Simulation summary

* Ag2Al2TeS3 in C2, S on Al's site: r2SCAN with HSE06 band edges zero phonon line (electron capture at charge 0) 1.55 eV, relaxation energy (electron capture at charge 0) 0.42 eV, mean phonon energy (electron capture at charge 0) 28 meV, lower bound on the Huang Rhys factor (electron capture at charge 0) 15.1, emission peak if radiative (electron capture at charge 0) 1.13 eV
* Br8CsPb2V in P-1: r2SCAN+U+rVV10 energy above hull 26 meV/atom, density 5.16 g/cm³, formation energy with spin-orbit coupling -1.175 eV/atom
* Ga2Mg2S3Se2 in P-3m1, at 600 kelvin: r2SCAN+rVV10 frequency below which heat is carried in 100 nm grains (50%) 75 cm-1, frequency below which heat is carried in 100 nm grains (90%) 148 cm-1
* RbCuO in I4/mmm: DFT-r2SCAN rms displacement along one axis at 0 K (Rb) 0.052 Å, rms displacement along one axis at 0 K (Cu) 0.050 Å, rms displacement along one axis at 0 K (O) 0.065 Å
* La3O3Sb in C2/m: DFT-r2SCAN electron mass (at 2° from the normal to the ab plane) 0.66 m_e, electron mass (at 2° from a) 1.4 m_e, electron mass (along b) 3.9 m_e
* NaCd2InSe4 in I-42m: DFT-PBEsol mean electron mass 0.11 m_e
* Bi3Ge3LaS9Se3 in Cc: DFT-HSE06 theoretical band gap 2.19 eV
* C16H21BrO in P21: r2SCAN+rVV10 energy of formation -0.10 eV/atom
* Pd3TeSSe4 in P3m1: vdW-DF-C09 (remark: doubtful: it includes the strain energy of another functional's geometry) energy of formation -0.26 eV/atom
* olivine lithium cobalt arsenate: r2SCAN+U rms displacement at 298 K (Li, a) 0.177 Å, rms displacement at 298 K (Li, b) 0.130 Å, rms displacement at 298 K (Li, c) 0.116 Å, rms displacement at 298 K (Co, a) 0.076 Å, rms displacement at 298 K (Co, b) 0.076 Å, rms displacement at 298 K (Co, c) 0.078 Å
* NiCl2·4H2O in P21/c: r2SCAN+U+rVV10 net moment 0.00 μB/atom
* AlPd2Zn in P4/mmm: DFT-PBEsol density of states within about 0.2 eV of the Fermi level 0.364 states/eV per atom, mean Fermi velocity 8.054 10⁵ m/s, shear modulus (Hill average) 37.07 GPa, Young's modulus (Hill average) 103.6 GPa, elastic constant C11 181.5 GPa, elastic constant C12 161.6 GPa
* F-43m BAs(111)B on P63/mmc BN(0001): r2SCAN+rVV10 work of separation 0.27 J/m², shortest distance across 3.48 Å
* Fe7O12Ru in P1: r2SCAN+U bulk modulus 217 GPa
* Cr5Ti in C2/m, -2.4% isotropic strain within the (010) plane: DFT (LDA) density of states within about 0.2 eV of the Fermi level 0.672 states/eV per atom
* Mg4N12P6Te in I-43m: DFT-r2SCAN field gradient Vzz (Mg) 0.41 ×10²¹ V/m², field gradient's asymmetry (Mg) 0.00, quadrupole coupling size (Mg) 1.95 MHz, highest NQR line (Mg) 0.585 MHz, field gradient Vzz (P) -0.85 ×10²¹ V/m², field gradient's asymmetry (P) 0.00
* Hf2MgZr in P4mm: DFT-r2SCAN mean Bader charge (Mg) 1.17 e, mean Bader charge (Hf) -0.31 e, mean Bader charge (Zr) -0.51 e
* FeHf3Sc3Te2 in Amm2: DFT-r2SCAN electrons per atom (filled shells, Te 5s) 1.6, band centre from the Fermi level (filled shells, Te 5s) -12.95 eV, electrons per atom (filled shells, Te 5p) 4.4, band centre from the Fermi level (filled shells, Te 5p) -4.77 eV
* cubic double perovskite strontium nickel tungstate: r2SCAN+U electron density of states mass 6.1 m_e, effective density of conduction states at 300 K 3.8e+20 per cm³, distance to the next conduction band of its spin 0.08 eV, hole mass 2.3 m_e, hole density of states mass 7.1 m_e, effective density of valence states at 300 K 4.7e+20 per cm³
* Ca5(PO4)3F in P63/m: AM05 elastic constant C33 173 GPa, elastic constant C44 32.3 GPa, elastic constant C66 47.0 GPa; vs experiment: C33 180.5 GPa (fluorapatite, sonic velocity), C44 43.7 GPa (fluoroapatite, single crystal, fitted to leaky surface wave velocities, line-focus acoustic microscopy), C66 49.5 GPa (fluorapatite, sonic velocity)
* BrClO2Sc2 in Pmm2, two-dimensional crystal, 1-layer: SevenNet-0+D3(BJ) (machine-learned potential) cleavage energy 0.22 J/m2
* Fe2O2(TeO3) in P21/c, neutral Fe vacancy, site 4e at 0.18 0.04 0.09, Fe-rich: r2SCAN+U defect formation energy 6.36 eV
* AgCrZrS4 in P2: DFT-r2SCAN energy above hull 28 meV/atom, cohesive energy 4.57 eV/atom, density 4.36 g/cm³
* β-yttrium disilicate in C2/m, valence-band holes: r2SCAN + SOC highest power factor over relaxation time (300 K) 13 ×10¹⁰ W/(m K² s), highest power factor over relaxation time (600 K) 22 ×10¹⁰ W/(m K² s), highest power factor over relaxation time (900 K) 24 ×10¹⁰ W/(m K² s)
* As4Ga4SZn in R3m, at 300 kelvin: DFT-r2SCAN frequency below which heat is carried (50%) 49 cm-1, frequency below which heat is carried (90%) 110 cm-1
* monoclinic Gd3BiO3(100) with a cubic CaS(100) overlayer: r2SCAN+rVV10 work of separation 0.79 J/m², shortest distance across 2.36 Å, interface dipole -0.46 eV
* Er2K3LaS6 in C2/m: r2SCAN+rVV10 shifted to the HSE06 gap refractive index at 589 nm (perpendicular to the ab plane) 2.16, refractive index at 589 nm (along b) 2.29, refractive index at 589 nm (along a) 2.29
* fergusonite LuNbO4 in C2/c, (010) surface: DFT-r2SCAN surface ionization energy 7.90 eV
* trigonal yttrium oxyfluoride: DFT-HSE06 theoretical band gap 6.64 eV; vs experiment: band gap 7.2 eV (powder)
* aluminum niobate (AlNbO4) in C2/c, (110) face, 8.6 Å thick film: vdW-DF3-opt2 surface ionization energy 6.56 eV
* F6Fr2Rb3 in C2/m: DFT-r2SCAN theoretical band gap with spin-orbit coupling 0.00 eV
* Ti17O47 in P2/m: DFT (LDA) theoretical band gap 0.00 eV